Computed values

CdZnTe2 in P-4m2 by PBE → hole effective mass m_h* harmonically averaged over directions 0.150 m0
lanthanum pentaphosphide in P21/m by HSE06 → calculated min. direct gap 1.34 eV
YTiGa in P4/nmm by PBEsol → electron-phonon resistivity at 300 K 95 uOhm cm
KAg6BiO8 in Pm-3 by r²SCAN → magnetic moment 0.0 μ_B/atom
sodium hexafluoroarsenate(V), thin (001)-oriented layer, ca. 8 Å thick, in the ordered crystal's own setting by PBEsol → lattice parameter a 5.734 Å, mean distance to the closest neighbouring atom 1.823 Å, vertical height h between the lowest and highest atoms 7.842 Å
aluminium in Fm-3m, at a pressure of 12 GPa by PBE → DOS within ~0.2 eV of E_F 0.359 states/eV per atom, average v_F 14.65 10⁵ m/s, intraband plasma frequency ω_p (isotropic average) 12.32 eV, orientation-averaged ρλ product 5.182 10⁻¹⁶ Ω m² [experiment: Al (Fm-3m) at ambient pressure: plasma energy 12.3 eV (Drude fit to optical data), product of resistivity and mean free path 7.6 10⁻¹⁶ Ω m² (single crystal, by Fuchs' model, residual resistivity against thickness)]
LiRaP in P63/mmc by r²SCAN → ρ 5.29 g/cc, ΔE vs. competing phases -27 meV/atom, cohesion energy 3.13 eV/atom
TcGaGe in I4mm by r²SCAN → calculated bandgap energy 0.3 eV
Th3P4-type U3Sb4 by r²SCAN → maximum local moment m_max 2.46 μ_B, magnetization 0.14 T, magnitude of the spin polarization at the Fermi level 5 %, ferromagnetic stabilization energy relative to the lowest competing magnetic order -25 meV per magnetic atom [experiment: ordered moment 1.72 μB (Th3P4 type, for U, U1-4 sites, net moment along [001]), saturation moment per atom 0.686 μB (Th3P4 type)]
strontium disilicide in R-3m by r²SCAN → average volume per atom 25 Å³ per atom [experiment: SrSi2 (P4332): volume 23.04 Å³/atom (diffraction)]
Na9H4F5 in P2/m by HSE06+D3 → E_f -1.8 eV/atom
D022 titanium trialuminide, at a pressure of 6 GPa by PBE → softest optical mode frequency at q = 0 (negative if unstable) 210.8 cm⁻¹
GeCl2 in Pbcn by r²SCAN → effective hole mass m_h* along the direction of largest mass 1.33 m0, energy separation between the highest and second-highest valence bands at the VBM k-point 0.22 eV, minimum CB to CB+1 separation ΔE_min around the CBM 0.27 eV, closest approach in energy of the top valence band to the next lower band around the VBM 0.14 eV, average effective mass of the heavier carrier (r2SCAN) 0.90 m0, heavier-to-lighter carrier mean effective mass ratio (r2SCAN) 1.58
Mg2Cr5S7 in P1 by r²SCAN → average volume per atom 17 Å³ per atom
L12 ZrRh3 by r²SCAN → average volume per atom 15 Å³ per atom [experiment: volume 14.68 Å³/atom (diffraction)]
KMn2(CN2)N in P4/mmm by r²SCAN → magnetic moment 0.0 μ_B/atom